First-principles data

Crystal, Space group, System, Theory, Mean atomic volume [A^3/atom], experiment
NaCl-type SrO, -, -, PBE+D3(BJ), 17.4, volume 17.01 Å³/atom (diffraction)
VGaO3, R-3, -, r2SCAN, 9.9, -
In4AsN3, P-43m, -, SevenNet-l3i5 (machine-learned potential), 18.7, -
Cs2Sr2C3O9, I213, -, r2SCAN, 15.9, -
Bi2Mg2Ca, P-3m1, -, PET-MAD-S 1.6 (machine-learned potential), 30.4, "volume 29.57 Å³/atom (173 K, diffraction)"
Ti2KF7, C2/c, -, r2SCAN+U, 15.9, -
Ge2O, P-3m1, -, PBE, 15.3, -
Ruddlesden–Popper Ti3La2Na2O10, -, -, PBE, 12.7, volume 12.36 Å³/atom (diffraction)
TlSbS2, P21/m, -, PBE, 27.6, TlSbS2 (P-1): volume 26.66 Å³/atom (diffraction)
Cu3SrO4, Cmmm, -, r2SCAN, 13.3, -
In4PdLa, Cmcm, -, r2SCAN, 24.1, -
CaF2, Fm-3m, at 5 GPa, PBEsol, 12.7, CaF2 (Fm-3m) at ambient pressure: volume 13.59 Å³/atom (diffraction)
Cs2SeS, Imm2, -, r2SCAN+rVV10, 44.4, -
ReYB4, Cmmm, -, r2SCAN, 10.3, -
LaAg3Fe4O12, Im-3, -, r2SCAN, 10.9, -
CsFePdF6, Imma, -, r2SCAN+U, 16.8, -